Simulation summary

[DFT-LDA] Pb2CdSnTe4 (space group R3m, rhombohedral) (remark: doubtful: the gap is so narrow that the bands may be inverted): directional harmonic mean hole mass ⟨1/mh*⟩⁻¹ = 0.290 m_0
[r²SCAN+rVV10] C5H8LiNO4 (space group P1): bulk modulus divided by modulus of rigidity = 2.38, longitudinal speed of sound = 5.72 km s⁻¹, shear sound velocity = 2.97 km s⁻¹, average elastic wave velocity vm = 3.32 km s⁻¹, Debye temperature = 494 K, theoretical minimum κL = 1.6 W m-1 K-1
[r2SCAN meta-GGA] Zr6ZnAl (space group P4/mmm): principal EFG component Vzz at the Zn site = 0.33 ×10²¹ V/m², ηQ(Zn) = 0.00, magnitude of the Zn quadrupole coupling constant = 0.972 MHz, highest Zn NQR frequency = 0.292 MHz, principal EFG component Vzz at the Al site = -0.08 ×10²¹ V/m², ηQ(Al) = 0.00
[r²SCAN+rVV10 shifted to the HSE06 gap] ordered CaI0.5Cl1.5 (space group C2/m, monoclinic): refractive index n at 589 nm for polarisation normal to (100) = 1.75, refractive index nc at 589 nm = 1.78, b-axis refractive index at 589 nm = 1.79
[r2SCAN meta-GGA] (20-21)-oriented AlZr3N2 surface (space group P6_3/mmc, hexagonal): surface energy σ = 1.78 J m⁻²
[r2SCAN meta-GGA] TiMnCo (space group Cmcm, orthorhombic): calculated band-gap energy = 0.00 eV
[dielectric-dependent PBE0] 3C-SiC covered by amorphous P2O5 (remark: a learned potential made the glass; this method failed its lab check): calculated band gap of the dielectric = 8.908 eV
[r2SCAN meta-GGA] TbBi2O4Br (space group P4/mmm, tetragonal): average on-site IFC (Tb) = 191 N/m, average on-site IFC (Bi) = 214 N/m, average on-site IFC (O) = 155 N/m, average on-site IFC (Br) = 35 N/m
[PET-OMAD-S+D3(BJ) (machine-learned potential)] KYSSe (space group R3m, rhombohedral): V/N = 25.3 Å³/atom
[rVV10] C2H18CdN2O12S2 (space group P-1, triclinic), at 1.5 GPa: V/N = 8.7 Å³/atom [measured: C2H18CdN2O12S2 (P-1) at ambient pressure: volume = 9.09 Å³/atom (293 K, diffraction)]
[r2SCAN meta-GGA] BaMo2WSe3 (space group P21/m): crystal density = 7.809 g/cm³, average nearest-neighbor distance = 2.762 Å, lattice parameter along the a axis = 9.035 Å, unit cell dimension b = 4.497 Å, unit-cell parameter c = 9.054 Å, angle between the a and c axes of the conventional cell = 119.9 °
[r2SCAN meta-GGA] KTlO (space group C2/m, monoclinic) (remark: without LO-TO splitting): maximum zone-center phonon frequency (no LO-TO splitting) = 369 cm-1